Measured properties

- KPdPS4 (P42/mnm, Z = 4): cell volume V (measured) 769 Å³
- Li2InAg (F-43m, Z = 4, diffraction): cell volume V (measured) 284 Å³
- BaAuP (P63/mmc, Z = 2, diffraction): cell volume V (measured) 151 Å³
- GdSF (P4/nmm, 6 atoms per cell, single crystal, 293 K, single-crystal X-ray diffraction): cell volume V (measured) 101 Å³
- PuFe2 (C15, Fd-3m, Z = 8, Pu-rich phase limit, X-ray powder diffraction): cell volume V (measured) 372 Å³
- Pu2C3 (Pu2C3 type, I-43d, 40 atoms per cell): cell volume V (measured) 538 Å³
- Rh2FeSn (tetragonally distorted Heusler, I4/mmm, 8 atoms per cell, 293 K): cell volume V (measured) 119 Å³
- CeCrGe3 (P63/mmc, Z = 2, polycrystal, 295 K, powder X-ray diffraction): cell volume V (measured) 187 Å³